Calculated properties

Formula; Symmetry; System; Method; Result; experiment
Mn2S3; C2/m, no. 12; -; DFT (r2SCAN); "E_hull 20 meV/atom; E_coh per atom 3.96 eV per atom; DOS at EF 0.26 per eV per atom; γ_band 3.10 mJ/(mol K²); D_calc 3.68 g/cc"; -
LaYPdAu; Amm2; -; DFT (r2SCAN); "E_hull 23 meV/atom; E_coh per atom 4.78 eV per atom; DOS at EF 0.64 per eV per atom; γ_band 6.04 mJ/(mol K²); D_calc 8.84 g/cc; formation energy E_f calculated with spin–orbit coupling (SOC) -0.906 eV per atom"; -
CoFeP; Pnma, no. 62; -; DFT (r2SCAN); "V(300 K) 10.94 A^3/atom; theoretical density at a temperature of 300 K 7.38 g/cc; static bulk modulus B0 177 GPa; heat capacity at constant pressure (T = 300 K) 67.2 J/(mol K); specific heat capacity at 300 K 0.460 J/g·K; electronic heat capacity 0.9 J/(mol K)"; -
Zr2Ge; P-62m, no. 189; -; DFT (r2SCAN); "50 K vibrational entropy 6.6 J/(mol K); 100 K vibrational entropy 29.1 J/(mol K); 200 K vibrational entropy 69.0 J/(mol K); 298 K vibrational entropy 96.3 J/(mol K); 600 K vibrational entropy 147.0 J/(mol K); 1000 K vibrational entropy 185.1 J/(mol K)"; -
CuSc2Y; Pnma, no. 62; -; DFT (r2SCAN); "E_hull 48 meV/atom; E_coh per atom 4.12 eV per atom; DOS at EF 0.62 per eV per atom; γ_band 5.84 mJ/(mol K²); D_calc 4.31 g/cc"; -
NiV; P4/mmm, no. 123; [001] axis strained by +1%, remaining dimensions unchanged; PBEsol+DMFT; γel 6.118 mJ/(mol K²); -
AuPt4Pd5; P4/mmm, no. 123; -; DFT (r2SCAN); "E_hull 15 meV/atom; E_coh per atom 4.70 eV per atom; DOS at EF 1.36 per eV per atom; γ_band 32.0 mJ/(mol K²); D_calc 16.39 g/cc; formation energy E_f calculated with spin–orbit coupling (SOC) -0.050 eV per atom"; -
Ni2TaSi2; I4/mmm, no. 139; -; PBEsol+DMFT; γel 4.895 mJ/(mol K²); -
CoTe2; Pnnm; -; DFT (PBEsol); "lowest optical phonon frequency at Γ (imaginary shown as negative) 93.17 cm⁻¹; orientation-averaged linear thermal expansion coefficient αL(300 K) 9.416 ppm/K; Grüneisen coefficient at a temperature of 300 K 1.488; heat capacity Cp at 300 K 73.98 J/(mol K); third-law entropy at 298.15 K 108.03 J/(mol K)"; heat capacity 75.24 J/(mol K) (298.15 K, adiabatic-shield calorimetry), standard entropy 114.5 J/(mol K) (298.15 K, adiabatic-shield calorimetry from 5 K)
Fe2Na3S4; Pnma, no. 62; -; DFT (r2SCAN); "molar heat capacity at constant volume at 50 K 58.5 J/(mol K); molar heat capacity at constant volume at 100 K 129.6 J/(mol K); molar heat capacity at constant volume at 200 K 189.0 J/(mol K); molar heat capacity at constant volume at 298 K 207.0 J/(mol K); molar heat capacity at constant volume at 600 K 219.6 J/(mol K); molar heat capacity at constant volume at 1000 K 223.2 J/(mol K)"; -
Pd3Ca4Ge; Pmm2, no. 25; -; DFT (r2SCAN); "E_hull 55 meV/atom; E_coh per atom 3.74 eV per atom; DOS at EF 0.44 per eV per atom; γ_band 8.24 mJ/(mol K²); D_calc 4.76 g/cc"; -
NiInSb; F-43m, no. 216; -; PBEsol+DMFT; γel 3.003 mJ/(mol K²); -